At the DFT (PBEsol) level, CrMnAl2 [P4mm] shows a volume of 12 Å³ per atom.

According to r2SCAN+rVV10, Cu3Sn [P63/mmc] (+3% biaxial strain in the (11-20) plane) has a volume of 14 Å³ per atom. Experiment gives unstrained Cu3Sn (Cmcm) a volume of 14.29 Å³/atom (293 K, diffraction).

According to hybrid DFT (HSE06), Cu2ZrTe3 [Imm2] (pressure: 2 GPa) has a volume of 28 Å³ per atom.

According to DFT (r2SCAN), SrCa2Mg2Ga2 [R-3m] has a volume of 28 Å³ per atom.

According to r2SCAN+U, CaFeV(P2O7)2 [P1] has a volume of 13 Å³ per atom.

According to r2SCAN+U, RaMnO2 [P3121] has a volume of 18 Å³ per atom.

According to hybrid DFT (HSE06), LiAgHgSiSe3Te [P1] has a volume of 26 Å³ per atom.

At the GFN1-xTB (tight binding) level, Pb6STe5 [C2/m] (+1% biaxial strain in the (010) plane) shows a volume of 29 Å³ per atom.

At the DFT (PBEsol) level, GeSi5 [I-4m2] (-1.6% uniaxial strain along [001]) shows a volume of 20 Å³ per atom.

At the r2SCAN+U level, LiV2O4 [Imma] shows a volume of 10 Å³ per atom. In the lab, LiV2O4 (Fd-3m) shows a volume of 10.00 Å³/atom (295 K, diffraction).

At the r2SCAN+rVV10 level, C3H16N6O2S3 [C2/c] shows a volume of 9 Å³ per atom.

According to DFT (PBEsol), Cd2SnPbPAs3 [P1] has a volume of 28 Å³ per atom.